Computed values

At the r2SCAN+rVV10 level, C11H16N4O2S (P-1, No. 2) shows a field gradient Vzz (S) of -24.5 ×10²¹ V/m², a field gradient's asymmetry (S) of 0.76, a quadrupole coupling size (S) of 41.1 MHz and a highest NQR line (S) of 22.5 MHz.
At the MACE-MPA-0 (machine-learned potential) level, CuBiO2 (C2/m, No. 12) shows a lowest optical phonon at the zone centre (negative if imaginary) of 57.81 cm⁻¹.
According to r2SCAN+rVV10, GaS (R3m, No. 160) (absolute temperature 600 K) has a lattice thermal conductivity of 12 W/(m K), an isotopically pure lattice thermal conductivity of 12 W/(m K), a lattice thermal conductivity in 100 nm grains of 7.1 W/(m K), a lattice thermal diffusivity of 6.3 mm²/s, an isochoric heat capacity of 1.87 MJ/(m³ K) and a heat capacity weighted anharmonic linewidth percent of frequency of 1.3.
At the HSE06 hybrid DFT level, Sm3O3(PO4) (P21/c, No. 14) (remark: 4f levels left out) shows a calculated band gap of 5.50 eV.
According to HSE06 hybrid DFT, Cu2Pa4O11 (C2/c) has a formation energy of -3.16 eV/atom.
At the r2SCAN meta-GGA level, Hf3Pd4P3 (Pnma, No. 62) shows a states at the Fermi level of 0.43 per eV per atom.
According to HSE06 hybrid DFT, SrCu2Si (P63/mmc, No. 194) has a density of states within about 0.2 eV of the Fermi level of 0.260 states/eV per atom.
Measurements on unstrained Al4SiC4 (hexagonal wurtzite-type Al4SiC4, P63mc) find a band gap of 2.5 eV (phase modulated spectroscopic ellipsometry). At the DD-PBE0 level, hexagonal Al4SiC4 (ε_biax = -1.5% in the (0001) plane) shows a calculated band gap of 1.92 eV.
At the r2SCAN meta-GGA level, Ho3CuGeS7 (P63, No. 173) (absolute temperature 600 K) shows a lattice thermal conductivity of 1.0 W/(m K), an isotopically pure lattice thermal conductivity of 1.0 W/(m K), a lattice thermal conductivity in 100 nm grains of 0.85 W/(m K), a lattice thermal diffusivity of 0.51 mm²/s, an isochoric heat capacity of 2.00 MJ/(m³ K) and a heat capacity weighted anharmonic linewidth percent of frequency of 5.1.
At the r2SCAN with HSE06 band edges level, Sr on top of CdZnTe2(001) (remark: this method failed a lab check: a barrier's change between two contacts on one III–V crystal; this method failed a lab check: a barrier's change between two nitrides or other such compounds on Si or Ge) shows an electron barrier of -0.20 eV and a hole barrier of 1.68 eV.
According to r2SCAN+rVV10, a (20-1) slab of RbCdInBi2 (P2/m, No. 10) has a surface energy of 0.39 J/m2.
According to r2SCAN+rVV10, 1T-SiTe2 (P-3m1, No. 164) (absolute temperature 300 K) (remark: metallic, and in good metals electrons carry most of the heat; the lattice part leaves out scattering by electrons, so may be too high) has an electronic thermal conductivity by Wiedemann Franz at 300 K (PBEsol + spin-orbit coupling) of 11 W/(m K), a lattice thermal conductivity of 6.3 W/(m K), an isotopically pure lattice thermal conductivity of 6.5 W/(m K), a lattice thermal conductivity in 100 nm grains of 4.3 W/(m K), a lattice thermal diffusivity of 4.5 mm²/s, an isochoric heat capacity of 1.41 MJ/(m³ K) and a heat capacity weighted anharmonic linewidth percent of frequency of 4.1.
According to r2SCAN meta-GGA, Zr3N2 (R-3c, No. 167) has a shear modulus of 122 GPa and a Young's modulus of 306 GPa.
According to r2SCAN + SOC, electron carriers in zinc-blende ZnTe has a Seebeck coefficient at 900 K (doping 1e+18 per cm³) of -430 μV/K, a Seebeck coefficient at 900 K (doping 1e+19 per cm³) of -261 μV/K and a Seebeck coefficient at 900 K (doping 1e+20 per cm³) of -187 μV/K.
According to DFT-LDA, AgZr2Sn (I4/mmm) has a volume of 19.6 Å³/atom.
At the HSE06 hybrid DFT level, Rb3P (P63/mmc, No. 194) shows a calculated band gap of 0.49 eV.
At the r2SCAN meta-GGA level, Ba2PtRhN2 (Pmmm) shows an elastic constant (C11) of 256 GPa, an elastic constant (C12) of 45.9 GPa, an elastic constant (C13) of 46.6 GPa, an elastic constant (C22) of 267 GPa, an elastic constant (C23) of 58.1 GPa and an elastic constant (C33) of 126 GPa.
At the r2SCAN+rVV10 level, K3CeY3Te8 (R-3m, No. 166) shows an electrons per atom (filled shells, Te 5s) of 1.7, a band centre from the valence band top (filled shells, Te 5s) of -9.94 eV, an electrons per atom (filled shells, Te 5p) of 4.7 and a band centre from the valence band top (filled shells, Te 5p) of -1.51 eV.
At the DD-RSH-CAM level, an O interstitial in Zn(NH3)CO3 (Pna21, No. 33) shows a transition level above valence band (0/-1) of 5.32 eV and a transition level below conduction band (0/-1) of 3.60 eV.
Experimentally, TmRhSn (P-62m) has a volume of 20.17 Å³/atom (diffraction). According to r2SCAN meta-GGA, TmRhSn (P-62m, No. 189) has a volume of 20.2 Å³/atom.
At the r2SCAN meta-GGA level, LaCuP2 (P4/nmm, No. 129) shows an interband ε2 (0.5 eV) of 31, an interband ε2 (0.75 eV) of 15, an interband ε2 (1 eV) of 9.9, an interband ε2 (1.25 eV) of 10, an interband ε2 (1.5 eV) of 8.0 and an interband ε2 (2 eV) of 9.1.
At the r2SCAN meta-GGA level, YPd2Zn2 (P21/m, No. 11) shows a calculated band gap of 0.00 eV.
At the HSE06 hybrid DFT level, WTe9O30 (R-3, No. 148) shows a calculated band gap of 2.94 eV.
At the r2SCAN+rVV10 level, Cs2LiNbS4 (P-1) shows an electron mass (at 23° from [110]) of 1.6 m_e, an electron mass (at 15° from c) of 2.9 m_e and an electron mass (at 9° from [1−10]) of 3.2 m_e.